Simulation summary

Calculations on orthorhombic Ca<sub>6</sub>Pd<sub>2</sub>SbAu<sub>3</sub> (space group Immm) with MACE-MPA-0 (machine-learned potential) yield a S-wave velocity of the polycrystalline material of 1.826 km/s and a Debye temperature derived from elastic moduli of 209.4 K.

With PBEsol, we obtain for tetragonal Sr<sub>4</sub>Zn (space group I4/mmm) a volume per atom of 41.8 Å3/atom.

With LDA, we obtain for the hexagonal BaPd<sub>2</sub>Ga(11-20) surface (space group P6<sub>3</sub>/mmc) (film thickness 8.8 Å) a mean density of states in a window of roughly ±0.2 eV centred on E<sub>F</sub> of 0.516 states/eV per atom.

With r2SCAN, we obtain for Zr4NSe5 (space group C2/m) a CIE L* of 73, a CIELAB a* (+ red, − green) of -4, a CIELAB yellow-blue coordinate b* of 9 and a chroma C* of 10.

Calculations on rhombohedral PaPt<sub>2</sub>Zn (space group R-3m) with r2SCAN yield an absorption cross section per unit volume of a small sphere in water from 400 to 700 nm of 13 μm²/μm³ and an absorption cross section per unit volume of a small sphere in water from 700 to 1350 nm of 4.8 μm²/μm³.

With PBEsol, we obtain for rhombohedral MgGa<sub>2</sub>GeO<sub>6</sub> (space group R3) (at the lattice parameters of MgGa<sub>2</sub>SnO<sub>6</sub>) a min. optical phonon freq. at Γ (imag. as negative) of 143.9 cm-1, a mean clamped-ion dielectric constant of 4.364, a static refractive index n(0) averaged over directions of 2.089 and a birefringence Δn (n<sub>e</sub> − n<sub>o</sub>) of -0.034.

Calculations on tetragonal SrNb<sub>2</sub>Ir<sub>2</sub> (space group I4/mmm) with vdW-DF3-opt2 yield a mean density of states in a window of roughly ±0.2 eV centred on E<sub>F</sub> of 0.509 states/eV per atom.

Calculations on cubic Ra<sub>2</sub>CaReO<sub>6</sub> (space group Fm-3m) with r2SCAN yield a Re 5d orbital occupancy per atom of 4.0, an occupied Re 5d band center relative to the Fermi level of -6.28 eV, an O 2p orbital occupancy per atom of 5.1 and an occupied O 2p band center relative to the Fermi level of -4.41 eV.

With r2SCAN, we obtain for rhombohedral Ba<sub>2</sub>LuBiO<sub>6</sub> (space group R-3) a total magnetic moment per atom of 0.00 μB per atom.

Calculations on a film of orthorhombic TlI (001) on Ruddlesden-Popper Ba<sub>2</sub>ZrS<sub>4</sub> (001) with r2SCAN+rVV10 yield a work of separation (WoS) of 0.447 J/m^2, a shortest interfacial contact distance of 2.84 Å and an interface dipole potential of 1.12 eV.

Calculations on tetragonal Ta<sub>2</sub>Mo<sub>3</sub> (space group I4/mmm) with EAM (force field) yield a min. optical phonon freq. at Γ (imag. as negative) of 91.35 cm-1.

With r2SCAN, we obtain for tetragonal ZrV<sub>2</sub>Al<sub>5</sub> (space group I4/mmm) an interband part of Im ε(ω) at a photon energy of 3 eV of 18 and an interband part of Im ε(ω) at a photon energy of 5 eV of 13.

Calculations on tetragonal CoCuP (space group P4/nmm) with r2SCAN yield a spectral extent of optical hyperbolicity of 0.00 eV and a mean interband ε″ (800–2500 nm) of 23.

Calculations on monoclinic HfS<sub>3</sub> (hafnium trisulfide) (space group P2<sub>1</sub>/m) with HSE06 yield a theoretical minimum direct energy gap of 2.03 eV. Experiment gives HfS3 (monoclinic ZrSe3-type, P21/m) a smallest direct gap of 2.3 eV (nanostructure, UV-vis-NIR absorption).

With r2SCAN+rVV10, we obtain for Cs2PbYbCl6 (space group Fm-3m) a theoretical E<sub>g</sub> of 0.65 eV.

Calculations on CsAg2CeF8 (space group I422) with r2SCAN yield a zz component of the F electric-field-gradient tensor in its principal axis system of 8.19 ×10²¹ V/m² and a η of the EFG at F of 0.15.